Computed values

crystal & symmetry & case & theory & calculated band-gap energy [eV] & expt. \\
\hline
tetragonal osmium tetroxide & I-42m, tetragonal & 2 GPa & rVV10 & 2.92 & - \\
tetragonal Al2B3N5 & I-4m2, tetragonal & 2.5 GPa & DFT-HSE06 & 3.76 & - \\
tetragonal barium gallate & I4_1/a, tetragonal & - & HISS+SOC & 4.12 & - \\
magnesium metasilicate post-perovskite & Cmcm, orthorhombic & - & r2SCAN+D3(BJ) & 6.10 & MgSiO3 (enstatite, Pbca): band gap 8.8 eV (300 K, normal-incidence specular reflectance) \\
Ba2Ga5Sn3 & C2/c & - & DFT-HSE06 & 0.00 & - \\
perovskite strontium ferrate(IV) & - & (001) biaxial strain, ε = +2% & DFT-r2SCAN & 0.00 & SrFeO3 (Pm-3m): band gap 0.0 eV (film, ellipsometry) \\
beta-magnesium molybdate & - & - & vdW-DF-cx & 3.70 & optical gap 4.97 eV (the energy at which the edge's Urbach tails converge, from 100 to 500 K, by optical absorption, on a single crystal) \\
orthorhombic Ni2RhS4 & Imma, orthorhombic & - & DFT-r2SCAN & 0.00 & - \\
monoclinic Ag2MgSiSeS3 & Cm, monoclinic & - & DFT-HSE06 & 2.33 & - \\
tetragonal AlGaSSe2 & P4_3, tetragonal & - & PBEsol0 & 3.79 & - \\
beta-tellurium trioxide & - & (0001) biaxial strain, ε = -1.2% & DFT-HSE06 & 2.96 & unstrained TeO3 (VF3-type rhombohedral (phase I, beta-TeO3), R-3c): band gap 3.25 eV (powder) \\
orthorhombic Mn2NiPdAl4 & Pmmm, orthorhombic & (001) biaxial strain, ε = +4.5% & PBEsol+DMFT & 0.00 & - \\
tetragonal ZrTaAu & P4/nmm, tetragonal & - & DFT-r2SCAN & 0.00 & - \\
orthorhombic Li3GaGeO5 & Pna2_1, orthorhombic & - & DFT-HSE06 & 5.29 & - \\
Hf4SnGe & P4/mcc & - & DFT-r2SCAN & 0.00 & - \\
CaScTaIr2 & I-4m2 & - & rSCAN & 0.00 & - \\
Magnéli phase V5O9 & P-1 & - & DFT-HSE06 & 0.83 & band gap 0.2 eV \\
hexagonal CaIn2As2 & P6_3/mmc, hexagonal & - & DFT-r2SCAN & 0.29 & - \\
tetragonal MnPd6Ag & P4/mmm, tetragonal & - & DFT-r2SCAN & 0.00 & - \\
CuAgB2S4 & I-4 & +1.2% biaxial strain in the (100) plane & DFT-r2SCAN & 2.19 & - \\
trigonal Ca3Au2Zn2Sb4 & P-3m1, trigonal & (0001) biaxial strain, ε = -1.2% & DFT-r2SCAN & 0.00 & - \\
NaCrTiS4 & Cm & at 10 GPa & DFT-HSE06 & 0.89 & - \\
monoclinic Pt5B2 & C2/c, monoclinic & - & DFT-r2SCAN & 0.00 & - \\
LiCdAl3P4 & P-43m & - & DFT-HSE06 & 2.36 & - \\